With r2SCAN with HSE06 band edges, we obtain for Al(Na) in monoclinic Rb2NaAl6F21 [#5] (optimal growth conditions for forming the defect) (remark: further charges may be stable; By its imaginary polar vibration the perfect crystal would distort at 0 K, and these numbers are for the undistorted form) a formation energy (charge +2, Fermi level at VBM) of -12.13 eV, a formation energy (charge +1, Fermi level at VBM) of -4.18 eV and a formation energy (charge 0, Fermi level at VBM) of 3.04 eV. Calculations on Ba2ScAlSe5 [Cmc21] with r2SCAN+rVV10 yield a formation energy of -1.96 eV per atom. Calculations on gallium arsenide (001) covered by VNi2Ga with r²SCAN yield an interfacial energy γ of 0.53 J/m^2. Calculations on orthorhombic Ti2Cr [#63] (at 2 GPa) with PBEsol (remark: without LO-TO splitting) yield a highest optical phonon frequency at Γ of 274 cm⁻¹. With r²SCAN, we obtain for beta-SrAl2O4 [#173] a formation energy of -3.32 eV per atom. Measurements on SrAl2O4 (P21) find a formation enthalpy of -554.98 kcal/mol (298 K). Calculations on orthorhombic Zn2NCl [#33] with r²SCAN yield a frequency of the strongest IR mode of 726 cm⁻¹, a maximum IR mode intensity of 324 km/mol, a total infrared absorption intensity of 1382 km/mol and a max. polar LO freq. of 765 cm⁻¹. With r2SCAN+rVV10, we obtain for rhombohedral SrScZn3 [#166] a net magnetization of 0.00 μB/atom. Calculations on the tetragonal MnFe8 (001) surface [#139] with r²SCAN yield a surface formation energy of 2.31 J/m^2. Calculations on the cubic Sc2FeCu (111) surface [#225] with r²SCAN yield a work function Φ of 3.33 eV. With r2SCAN+rVV10, we obtain for triclinic ZnIn2Te2Se2 [#1] an average second-order on-site IFC of Zn atoms of 87 N/m, an average second-order on-site IFC of In atoms of 128 N/m, an average second-order on-site IFC of Te atoms of 108 N/m and an average second-order on-site IFC of Se atoms of 112 N/m. With r²SCAN, we obtain for chalcopyrite LiGaTe2 a density ρ of 4.58 g/cm3, an energy above the convex hull of competing phases of -30 meV/atom and an energy of cohesion of 2.98 eV per atom. With r2SCAN with HSE06 band edges, we obtain for Eu(Ba) in orthorhombic BaAl4S7 [#31] (optimal growth conditions for forming the defect) (remark: further charges may be stable) a formation energy (charge 0, Fermi level at VBM) of 0.50 eV and a formation energy (charge -1, Fermi level at VBM) of 4.90 eV. Calculations on monoclinic FrVTe2 [#15] with r2SCAN+rVV10 yield an opposite-spin valence band edge below the VBM of 1.06 eV and an onset of opposite-spin states above the bottom of the conduction band of 0.66 eV. With r²SCAN, we obtain for monoclinic TlLaW2O8 [#12] a hole mass mh at 11 degrees from [10−1] of 0.92 m0 and a hole mass mh at 10 degrees from [101] of 2.0 m0. Calculations on In4As3P [Pmm2] (at 600 K) with r2SCAN+rVV10 yield a lattice contribution to the thermal conductivity parallel to a of 11 W m⁻¹ K⁻¹, a κL along b of 11 W m⁻¹ K⁻¹ and a lattice thermal conductivity along [001] of 10 W m⁻¹ K⁻¹. Calculations on CaAu9Bi2 [R-3m] with r²SCAN yield a ħω_p (intraband, unscreened) of 3.97 eV, a lowest bulk plasmon energy of 10.82 eV, a plasmonic FOM (−Re ε/Im ε) at 633 nm of 0.13, a percentage of solar radiation absorbed by an opaque slab of 39 %, a luminous transmittance of a 10 nm thick film of 23 % and a width of the photon-energy range with hyperbolic dispersion of 0.00 eV. With r²SCAN, we obtain for B2 MgAu [Pm-3m] a shear modulus G of 33.3 GPa, a Young's modulus of 89.3 GPa, a negative ratio of transverse to axial strain of 0.34, a density ρ of 10.5 g/cm3, a bulk modulus of elasticity of 92.5 GPa and an elastic anisotropy index Aᵁ of 2.5. Calculations on orthorhombic C3H10CdCl2O2S [#33] with HSE06 yield a calculated band gap Eg of 5.68 eV. Calculations on tetragonal LaPdAlN [#129] with r²SCAN yield a density of electronic states at εF of 0.33 per eV per atom. Calculations on orthorhombic Th2CoB10 [#55] with r²SCAN yield a spectral reflectance R(λ) at 450 nm of 37 %, a spectral reflectance R(λ) at 550 nm of 36 %, a spectral reflectance R(λ) at 633 nm of 37 % and a spectral reflectance R(λ) at 650 nm of 38 %. Calculations on As(Ge) (site 4 of 8) in trigonal Sn3Ge8Si [#156] (1-in-24 replacement) with r²SCAN yield a lattice parameter along the a axis of 4.159 Å, a unit-cell edge length c of 20.54 Å, a ⟨d⟩ from the doped site to its 4 NNs of 2.618 Å and a change in average atomic volume of 0.456 %. With r²SCAN, we obtain for hexagonal CaLa4Si3O13 [#173] an average volume per atom of 13.7 Å³ per atom. With r²SCAN, we obtain for orthorhombic PdZn [#62] an average volume per atom of 14.2 Å³ per atom. When PdZn (P4/mmm) is measured, the volume is 14.06 Å³/atom (diffraction). Calculations on tetragonal VPt4 [#87] with PET-OMat-S (machine-learned potential) yield a formation energy of -0.38 eV per atom.